K₂LaCl₅ (Pnma) by r²SCAN+rVV10 shifted to the HSE06 gap → zero-frequency electronic refractive index 1.70, electronic contribution to the dielectric constant 2.89, real part of the complex refractive index at 589 nm 1.72, zero-frequency electronic birefringence Δn(0) 0.011, birefringence (λ = 589 nm) 0.011, Abbe's number 48
ordered Ge₀.₆Sn₀.₄Se₀.₂Te₀.₈ (Imm2) by DFT-HSE06 → computed minimum vertical band gap 0.275 eV
InAl₂P₂As (I4̄m2) by DFT-PBEsol → volumetric mass density 3.709 g cm⁻³, average nearest-neighbour interatomic distance 2.422 Å, length of lattice vector a 4.011 Å, c-axis lattice parameter 17.01 Å, average distance from the As site to its 4 nearest neighbors 2.456 Å
GaBNP (C2/m), free-standing 2D crystal, 3L by r²SCAN+D3(BJ) → cleavage energy 0.50 J/m²
TiVS3 (P21/m) by DFT-r2SCAN → plasma frequency ω_p 0.88 eV, rms band velocity at the Fermi level 1.63 ×10⁵ m/s, figure of merit ρ_0λ 115 ×10⁻¹⁶ Ω m², minimum unscreened plasma frequency 0.50 eV, ħω_p (max) 1.23 eV, resistivity × MFP along the best axis 62.1 ×10⁻¹⁶ Ω m²
Y₆C₂AsS₃ (C2/m) by DFT-r2SCAN → electron occupation of the 4d subshell per yttrium atom 1.9, electron occupation of the 2p subshell per carbon atom 3.4, centre of gravity of the occupied C 2p states with respect to the Fermi energy -1.92 eV, electron occupation of the 4s subshell per arsenic atom 1.4, centre of gravity of the occupied As 4s states with respect to the Fermi energy -11.19 eV, electron occupation of the 4p subshell per arsenic atom 3.9
Tl₂Po₅ (C2/m) by r²SCAN+rVV10 → imaginary part of the dielectric constant due to interband transitions at 0.5 eV 48, imaginary part of the dielectric constant due to interband transitions at 0.75 eV 20, imaginary part of the dielectric constant due to interband transitions at 1 eV 15, imaginary part of the dielectric constant due to interband transitions at 1.25 eV 17, imaginary part of the dielectric constant due to interband transitions at 1.5 eV 21, imaginary part of the dielectric constant due to interband transitions at 2 eV 22
C₁₆H₁₆N₂O₅S (P2₁) by r²SCAN+rVV10 → S-site V_zz 5.24 ×10²¹ V/m², sulfur electric field gradient (EFG) asymmetry parameter 0.26, magnitude of C_Q(S) 8.79 MHz, maximum sulfur nuclear quadrupole resonance (NQR) frequency 4.45 MHz
Cr₂NiPt₅ (I4/mmm) by MACE-MPA-0 (machine-learned potential) → polycrystalline shear wave velocity 2.586 km s⁻¹, elastic Debye temperature θ_D 352.1 K
Ti₆CoPd₅ (C2/m) by DFT-r2SCAN → ΔH_f -0.48 eV per atom
TlMnGaF₆ (P312) by r²SCAN+U → computed band gap E_g 3.94 eV
ordered In₀.₇₅Al₀.₂₅Sb (P4̄3m) by r²SCAN+rVV10 shifted to the HSE06 gap → zero-frequency electronic refractive index 3.54, electronic contribution to the dielectric constant 12.5, real part of the complex refractive index at 589 nm 5.03, E_onset (direct absorption, α = 1/μm) 0.92 eV, computed absorption edge offset above E_g 0.07 eV, E_onset (direct absorption, α = 10/μm) 1.99 eV
Zr₄GaSi (I422) by vdW-DF-cx → computed band gap E_g 0.00 eV
WRhPt₂ (I4̄m2) by DFT-r2SCAN → W-site V_zz 1.95 ×10²¹ V/m², tungsten electric field gradient (EFG) asymmetry parameter 0.00, Rh-site V_zz -1.55 ×10²¹ V/m², rhodium electric field gradient (EFG) asymmetry parameter 0.00
chopinite Mg3(PO4)2 (P21/c), at 600 K by DFT-r2SCAN → frequency ω at which the normalized cumulative κ_L of 100 nm grains reaches 50% 100 cm^-1, frequency ω at which the normalized cumulative κ_L of 100 nm grains reaches 90% 243 cm^-1
YMgAlGe₂ (P3m1) by DFT-r2SCAN → plasma frequency ω_p 1.70 eV, rms band velocity at the Fermi level 4.12 ×10⁵ m/s, figure of merit ρ_0λ 79.4 ×10⁻¹⁶ Ω m², minimum unscreened plasma frequency 1.39 eV, ħω_p (max) 1.83 eV, resistivity × MFP along the best axis 64.6 ×10⁻¹⁶ Ω m²
Mg₄Rh₃Cu (I4/mmm), (100) surface plane, d_slab = 10.9 Å by SevenNet-0 (machine-learned potential) → surface energy per unit area 1.37 J/m²
ordered Hf₀.₅Zr₀.₅O₂ (Pc), Y_Zr–W_Hf, ordered alloy phase by DFT-HSE06 (remark: the host may rearrange around Y_Zr(+1)) → complex binding energy (energy cost of separating the pair) for Fermi level at the host's own trapped hole's level 0.17 eV
Sc₂CuAu₂ZnAl₂ (P4̄m2) by DFT-r2SCAN → Al-site V_zz -0.20 ×10²¹ V/m², aluminum electric field gradient (EFG) asymmetry parameter 0.47, magnitude of C_Q(Al) 0.694 MHz, maximum aluminum nuclear quadrupole resonance (NQR) frequency 0.200 MHz
As₂SeS₂ (P2₁/c) by r²SCAN+rVV10 → net spin moment 0.00 μ_B/atom
Sc₂Ir₂Ga₃Ge (Cm) by DFT-r2SCAN → ΔH_f -0.80 eV per atom
VF₅ (vanadium pentafluoride) (P2₁2₁2₁) by r²SCAN+rVV10 (remark: without LO-TO splitting) → maximum zone-center phonon frequency (no LO-TO splitting) 820 cm^-1
CoNi₃Se₄ (P4̄3m), biaxially strained by -0.5% in the (110) plane by DFT-HSE06 (remark: doubtful) → net spin moment 0.13 μ_B/atom
CoRh₄Pt (P4/mmm) by DFT-r2SCAN → 400–700 nm absorption cross section per volume of a sphere in water in the small-particle limit 8.1 μm²/μm³, 700–1350 nm absorption cross section per volume of a sphere in water in the small-particle limit 1.7 μm²/μm³
ZrPtAl (P-62c) by DFT-r2SCAN → intraband plasma frequency Ω_p 2.1 eV, v_F,rms 0.20 ×10⁶ m/s, spin-summed density of states at the Fermi energy 0.79 per eV per atom, λ_ep 0.83, electron-phonon coupling parameter for transport 0.89, λ_tr-weighted median phonon energy 13 meV
BaWO4 (P21/m) by DFT-PBEsol (remark: without LO-TO splitting) → maximum zone-center phonon frequency (no LO-TO splitting) 880 cm^-1; vs observed: BaWO4 (I41/a): highest zone-centre phonon = 925 cm⁻¹ (spontaneous Raman)
LaCoB₃O₇ (Cmme) by r²SCAN+U → vibrational Helmholtz free energy at 50 K 104 meV atom⁻¹, vibrational Helmholtz free energy at 100 K 103 meV atom⁻¹, vibrational Helmholtz free energy at 200 K 98 meV atom⁻¹, vibrational Helmholtz free energy at 298 K 88 meV atom⁻¹, vibrational Helmholtz free energy at 600 K 29 meV atom⁻¹, vibrational Helmholtz free energy at 1000 K -99 meV atom⁻¹
NiSnSe₄ (C2/m) by r²SCAN+rVV10 → reflectivity at 450 nm 34 %, reflectivity at 550 nm 42 %, reflectivity at 633 nm 55 %, reflectivity at 650 nm 55 %
Ni6SnSe2 (I4mm) by PBEsol+DMFT → largest long-lived d-shell local moment in the paramagnetic state 0.270 μB, largest instantaneous d-shell moment m_inst 1.028 μB, quasiparticle mass enhancement 1.620
NaCdZn₂F₇ (Imma) by DFT-HSE06 → computed E_g (direct) 5.10 eV, computed E_gap with SO coupling 5.10 eV
ZnSnWO₆ (P3̄1c) by DFT-r2SCAN → Pugh ratio (K/G) 2.26, longitudinal speed of sound 6.46 km s⁻¹, transverse elastic wave velocity v_t 3.41 km s⁻¹, average sound velocity 3.81 km s⁻¹, characteristic Debye temperature Θ 508 K, κ_L,min 1.5 W/(m·K)
Ibam Ba₂ZnAs₂(010)/P4̄m2 AlInP₂(100) [zincblende (110)] interface by r²SCAN+rVV10 → interfacial work of separation 0.66 J/m², minimum distance across the interface d_min 2.86 Å, interfacial dipole -2.16 eV